DFT results

Within r2SCAN+U, MgVO₂ (space group R3̄m) is found to have a largest site-resolved magnetic moment of 2.18 μB, a spontaneous magnetization of 0.00 T and a lowest energy among non-FM spin configurations, referenced to FM of -257 meV per magnetic atom.
CoTa₂S₆ (space group P2₁/m) was studied in r2SCAN+rVV10, where its largest site-resolved magnetic moment equals 0.31 μB, its spontaneous magnetization equals 0.00 T and its lowest energy among non-FM spin configurations, referenced to FM equals -32 meV per magnetic atom.
Within r2SCAN+U, TiV₂O₆ (space group C2/m) (remark: the magnetic order is undecided) is found to have a largest site-resolved magnetic moment of 0.78 μB, a spontaneous magnetization of 0.22 T and a lowest energy among non-FM spin configurations, referenced to FM of 0.0 meV per magnetic atom.
Within r2SCAN+rVV10, spinel CoIn₂S₄ is found to have a largest site-resolved magnetic moment of 2.38 μB, a spontaneous magnetization of 0.00 T and a lowest energy among non-FM spin configurations, referenced to FM of -29 meV per magnetic atom.
Within r2SCAN, LiTiIrAl (space group F-43m) is found to have a largest site-resolved magnetic moment of 0.37 μB, a spontaneous magnetization of 0.13 T, a magnitude of the spin polarization at the Fermi level of 1 % and a lowest energy among non-FM spin configurations, referenced to FM of 9 meV per magnetic atom.
NaLiLa₆Co₄Zn₂B₄ (space group P4mm) was studied in r2SCAN+rVV10 (remark: the magnetic order is undecided), where its largest site-resolved magnetic moment equals 0.13 μB, its spontaneous magnetization equals 0.01 T and its magnitude of the spin polarization at the Fermi level equals 10 %.
GeV₂Se₅ (space group C2/m) was studied in r2SCAN+rVV10 (remark: the magnetic order is undecided), where its largest site-resolved magnetic moment equals 1.55 μB, its spontaneous magnetization equals 0.00 T and its lowest energy among non-FM spin configurations, referenced to FM equals -1 meV per magnetic atom.
Within r2SCAN+U, In₂Mo₂O₇ (space group I4̄) is found to have a largest site-resolved magnetic moment of 1.03 μB, a spontaneous magnetization of 0.00 T and a lowest energy among non-FM spin configurations, referenced to FM of -12 meV per magnetic atom.
Within HSE06, MnTcO₃ (space group R32) is found to have a largest site-resolved magnetic moment of 4.13 μB, a spontaneous magnetization of 0.00 T and a lowest energy among non-FM spin configurations, referenced to FM of -158 meV per magnetic atom.
Experimentally, MnS (Fm-3m) has an ordered moment of 4.54 μB (powder, for Mn, 4.2 K, neutron diffraction). α-MnS (space group Fm-3m) was studied in r2SCAN, where its largest site-resolved magnetic moment equals 4.30 μB, its spontaneous magnetization equals 0.00 T and its lowest energy among non-FM spin configurations, referenced to FM equals -115.7 meV per magnetic atom.
Gd4Si3 (space group I-43d) was studied in r2SCAN (remark: the magnetic order is undecided), where its largest site-resolved magnetic moment equals 7.10 μB, its spontaneous magnetization equals 0.00 T, its magnitude of the spin polarization at the Fermi level equals 0.00 % and its lowest energy among non-FM spin configurations, referenced to FM equals -15 meV per magnetic atom.
Sr₄Ru₂TeO₁₂ (space group C2/m) was studied in r2SCAN, where its largest site-resolved magnetic moment equals 1.31 μB, its spontaneous magnetization equals 0.00 T and its lowest energy among non-FM spin configurations, referenced to FM equals -51 meV per magnetic atom.
FePdSb₂Te₂ (space group P2₁) was studied in r2SCAN (remark: the magnetic order is undecided), where its largest site-resolved magnetic moment equals 2.21 μB, its spontaneous magnetization equals 0.16 T, its magnitude of the spin polarization at the Fermi level equals 53 % and its lowest energy among non-FM spin configurations, referenced to FM equals 2 meV per magnetic atom.
Experimentally, RbUO3 (Pm-3m) has an ordered moment of 0.2 μB (for U, low-temperature neutron powder diffraction). RbUO3 (space group Pm-3m) was studied in r2SCAN+U, where its largest site-resolved magnetic moment equals 0.94 μB, its spontaneous magnetization equals 0.00 T and its lowest energy among non-FM spin configurations, referenced to FM equals -16 meV per magnetic atom.
MgCr2S4 (space group Fd-3m) was studied in r2SCAN, where its largest site-resolved magnetic moment equals 2.80 μB, its spontaneous magnetization equals 0.53 T and its lowest energy among non-FM spin configurations, referenced to FM equals 8 meV per magnetic atom.
Within r2SCAN+U+rVV10, Cr₃VO₆ (space group R3) is found to have a largest site-resolved magnetic moment of 2.40 μB, a spontaneous magnetization of 0.12 T and a lowest energy among non-FM spin configurations, referenced to FM of -34 meV per magnetic atom.